Calculated properties

At the MACE-MPA-0 (machine-learned potential) level, Mn<sub>5</sub>Co<sub>3</sub>Pt<sub>2</sub> [P4/mmm] shows a bulk modulus of 184 GPa.

At the PBEsol level, SnSi<sub>2</sub> [P3m1] shows a bulk modulus of 68 GPa.

At the PBEsol level, ScAlN2 [R-3m] (+1.12% shear strain between [0001] and [11-20]) shows a bulk modulus of 233 GPa.

According to PBEsol, SrGa<sub>4</sub> [I4/mmm] has a bulk modulus of 58 GPa.

According to LDA, AlN has a bulk modulus of 211 GPa. As measured, AlN (P63mc) has a bulk modulus of 210 GPa (wurtzite, 300 K).

At the PET-OMAD-S (machine-learned potential) level, Cs<sub>3</sub>KI<sub>4</sub> [Pm-3m] shows a bulk modulus of 9 GPa.

At the PBE level, Cu<sub>3</sub>B<sub>4</sub>S<sub>8</sub> [P-4] shows a bulk modulus of 97 GPa.

According to PBEsol, AuCu3-type LaSn<sub>3</sub> has a bulk modulus of 62 GPa. Experiment gives it a bulk modulus of 51.5 GPa (295 K, from elastic constants of the neutron phonon dispersion).